Computed values

monoclinic Sr2InOsO6 (No. 14), calculated at 600 K; DFT (r2SCAN); median free path (heat carriers) 11 nm; median speed (heat carriers) 2.9 km/s; median lifetime (heat carriers) 3.5 ps
tetragonal ordered Hf0.5Ti0.5Al3 (No. 123); DFT (r2SCAN); colour CIELAB (L*) 74; colour CIELAB (a*) -3; colour CIELAB (b*) -2; colour CIELAB (C*) 4
tetragonal Ba2SrTi2O7 (No. 139); r2SCAN+rVV10; shear modulus 70 GPa; Young's modulus 179 GPa
triclinic Ti13S24 (No. 2), (1 1 3) face, outermost layer TiS2 (out of Ti7S12), subsurface Ti3S5 (out of Ti6S12), Ti6S10 (out of Ti7S12) and Ti6S12; DFT (r2SCAN); work function 4.89 eV
orthorhombic TiOCl (No. 59); optB88-vdW; isotropic shear modulus 31.3 GPa; isotropic Young's modulus 75.4 GPa; isotropic Poisson's ratio 0.204; elastic constant C11 151 GPa; elastic constant C12 7.0 GPa; elastic constant C13 18.0 GPa
BaCrSeO6 (C2); DFT (r2SCAN); volume 13.8 Å³ per atom
orthorhombic Rb5TaTl2As4 (No. 62); r2SCAN+rVV10 shifted to the HSE06 gap; refractive index at long wavelengths 2.65; electronic permittivity 7.04; refractive index at 589 nm 3.46; birefringence at long wavelengths 0.144; birefringence at 589 nm 0.573; onset of direct absorption at 1 per μm 2.14 eV
cubic TiRu (110)/orthorhombic BaAg2 (112) stack; r2SCAN+rVV10; work of separation 2.22 J/m²; shortest distance across 2.65 Å; contact potential 1.70 eV
monoclinic PtSnSe4 (No. 10); r2SCAN+rVV10; electron mass (at 4° from c) 0.40 m_e; electron mass (at 4° from the normal to the bc plane) 0.59 m_e; electron mass (along b) 1.1 m_e
tetragonal TlAlF4 (No. 123); DFT (r2SCAN); theoretical least direct gap 4.85 eV; theoretical band gap with spin-orbit coupling 4.49 eV
hexagonal Rb2ThSi3O9 (No. 176); DFT (r2SCAN); bulk modulus 55 GPa
tetragonal AlNbO4 (No. 119), (001) in-plane biaxial strain of -2%; DFT (PBEsol); volume 11.2 Å³ per atom
BaFe2(P2O7)F2 (Pmmn); r2SCAN+U and HSE06; static dielectric constant 8.5
Hf2TiTe6 (R-3), neutral Hf-on-Ti antisite, 36-atom cell, from the pure elements; r2SCAN+D3(BJ); formation energy -0.53 eV
monoclinic K2NaN9 (No. 12); DFT (PBEsol); bulk modulus 20 GPa
rhombohedral RbNa3Be4Cl12 (No. 155); r2SCAN+rVV10; energy above hull 68 meV/atom; cohesive energy 3.63 eV/atom; density 1.96 g/cm³
tetragonal Li3Ni2As2Cl (No. 139); DFT (r2SCAN); net magnetic moment 0.00 μB per atom
Sc6InS4 (Cmcm), (001) surface, ending in half a plane of Sc over S; DFT (r2SCAN); outer atoms move out from slab middle (Sc) -0.31 Å
orthorhombic Ba2GaGeAs (No. 59); r2SCAN+rVV10; states at the Fermi level 0.063 per eV per atom
tetragonal ZnScGaO4 (No. 91); DFT (r2SCAN); volume 11.1 Å³ per atom
Fe3Co2Rh (P4/mmm); DFT (r2SCAN); elastic constant (C11) 294 GPa; elastic constant (C12) 152 GPa; elastic constant (C13) 158 GPa; elastic constant (C33) 294 GPa; elastic constant (C44) 138 GPa; elastic constant (C66) 135 GPa
orthorhombic HfTaGa (No. 69); DFT (r2SCAN); mean Bader basin volume (Hf) 15.8 Å³; mean Bader basin volume (Ta) 19.8 Å³; mean Bader basin volume (Ga) 18.3 Å³
tetragonal Ag6SiO4(SeO4) (No. 141), conduction electrons; HSE06 + spin-orbit coupling; highest power factor over relaxation time (300 K) 3.2 ×10¹⁰ W/(m K² s); highest power factor over relaxation time (600 K) 8.4 ×10¹⁰ W/(m K² s); highest power factor over relaxation time (900 K) 16 ×10¹⁰ W/(m K² s)
Zn4MnTe5 (P3m1); r2SCAN+rVV10; mean Bader basin volume (Zn) 16.9 Å³; mean Bader basin volume (Mn) 16.9 Å³; mean Bader basin volume (Te) 40.5 Å³
monoclinic Cs2SrHg2I6 (No. 12); r2SCAN+rVV10; theoretical least direct gap 2.22 eV; theoretical band gap with spin-orbit coupling 1.81 eV
monoclinic AuSi (No. 12); DFT (r2SCAN); mean Bader charge (Au) -0.71 e; mean Bader charge (Si) 0.71 e
Na2ZnGeSeS3 (Cm); B1WC; theoretical smallest direct gap 2.422 eV
Li2GeAt4 (C2/m); r2SCAN+rVV10; energy above hull 36 meV/atom; density 6.58 g/cm³; formation energy with spin-orbit coupling -0.588 eV/atom
14H-SiC (P3m1); DFT (r2SCAN); volume 10.3 Å³ per atom [measured: volume 10.35 Å³/atom (diffraction)]
orthorhombic La2Pt5Si (No. 44); DFT (r2SCAN) (remark: metallic, and in good metals electrons carry most of the heat); bulk over shear modulus 5.98; longitudinal sound speed 3.51 km/s; transverse sound speed 1.30 km/s; mean sound speed 1.47 km/s; Debye temperature 158 K; minimum lattice thermal conductivity 0.44 W/(m K)
monoclinic CuGaTi2O6 (No. 12); DFT (r2SCAN); theoretical band gap 0.83 eV
monoclinic Sr6NiRu2O12 (No. 12); r2SCAN+U; vibrational free energy (50 K) 55 meV/atom; vibrational free energy (100 K) 53 meV/atom; vibrational free energy (200 K) 41 meV/atom; vibrational free energy (298 K) 21 meV/atom; vibrational free energy (600 K) -79 meV/atom; vibrational free energy (1000 K) -269 meV/atom